BiCoO2S in Pmm2, #25 was studied in rev-vdW-DF2, where its largest spin moment on one atom equals 1.782 μB.
RbMn2O3 in R-3m, #166 was studied in PBE+U, where its largest spin moment on one atom equals 4.600 μB.
Within PBE+U, Fe2Cr3CoO8 in Cm, #8 is found to have a largest spin moment on one atom of 4.240 μB.
Within PBE0, MnNiF4 in Cmmm, #65 (ε_[100] = -2.4%, uniaxial) is found to have a largest spin moment on one atom of 4.619 μB.
Within DFT (PBE), HfNi2 in Fd-3m, #227 (at the lattice parameters of HfW2) is found to have a largest spin moment on one atom of 0.000 μB.
Within PBE+U, Na2Li3NiF8 in C2/m, #12 is found to have a largest spin moment on one atom of 2.330 μB.
Within r2SCAN meta-GGA, Cs2MnHgF6 in Fm-3m, #225 is found to have a largest spin moment on one atom of 2.887 μB.
Within r2SCAN meta-GGA, Mn4BiB3O10 in Cm, #8 is found to have a largest spin moment on one atom of 4.580 μB.
The (001) surface of V4GaS8 in F-43m (4.8 Å film) was studied in WC, where its largest spin moment on one atom equals 0.689 μB.
Hf3VN4 in P4/mmm, #123 was studied in DFT-LDA (remark: doubtful), where its largest spin moment on one atom equals 0.108 μB.
Within r2SCAN meta-GGA, LiCrS2 in C2/m, #12 (biaxial ε_∥ = +1.6%, (001) plane) is found to have a largest spin moment on one atom of 2.892 μB. When unstrained LiCrS2 (phase not stated) is measured, the ordered moment is 2.26 μB (for Cr, 4.2 K).
A (110) film of EuO (about 9 Å thick) was studied in r2SCAN meta-GGA, where its largest spin moment on one atom equals 6.674 μB.
MnSnCl6 in R3, #146 (biaxial ε_∥ = +3%, (0001) plane) was studied in BLYP, where its largest spin moment on one atom equals 4.338 μB.
The (110) surface of Fe2CoNi in P4/mmm (6.1 Å film) was studied in r2SCAN meta-GGA, where its largest spin moment on one atom equals 3.147 μB.
Within DFT (PBE), Ba2ZrFeO6 in Fm-3m, #225 is found to have a largest spin moment on one atom of 3.141 μB.
nickel(II) tungstate in P2/c, #13 (ferromagnetic (001) planes stacked antiferromagnetically) was studied in SCAN, where its largest spin moment on one atom equals 1.666 μB. Experimentally, NiWO4 (P2/c) has an ordered moment of 2.25 μB (single crystal, for Ni, single-crystal neutron diffraction).
Within r2SCAN meta-GGA, MnSbSe2I in C2/m, #12 is found to have a largest spin moment on one atom of 4.450 μB.
Within DFT (PBE), v_O^{0} (site 1 of 3) in calcium metavanadate in C2/m, #12 (27-atom supercell) (remark: doubtful) is found to have a largest spin moment on one atom of 0.435 μB.
LiAgFeF4 in Pc was studied in PBE+U, where its largest spin moment on one atom equals 3.780 μB.
Within vdW-DF-cx, a freestanding sheet of MnBi2Te4 (parallel-stacked bilayer with Te directly above non-interfacial Te) is found to have a largest spin moment on one atom of 4.289 μB.
Within HSEsol, Mn2SeTe in P3m1, #156 (remark: not the ground state) is found to have a largest spin moment on one atom of 4.552 μB.
NaLiVF6 in P1, #1 was studied in PBE+U, where its largest spin moment on one atom equals 0.980 μB.
manganese silicon nitride in Cm, #8 (ε_[001] = -4.5%, uniaxial) was studied in DFT (PBE), where its largest spin moment on one atom equals 1.701 μB.
Within HSE06 hybrid DFT, manganese(II) selenide in Fm-3m, #225 is found to have a largest spin moment on one atom of 4.460 μB.
Within DFT (PBEsol), Cd2MnS3 in P3m1, #156 (remark: not the ground state) is found to have a largest spin moment on one atom of 4.614 μB.
Sr2MnTeO6 in I4/m, #87 was studied in DFT (PBEsol), where its largest spin moment on one atom equals 4.280 μB.
Si_Bi in BiSbBr6 in R3, #146 (substituted fraction x = 1/4) was studied in PBE+D3(BJ), where its largest spin moment on one atom equals 0.251 μB.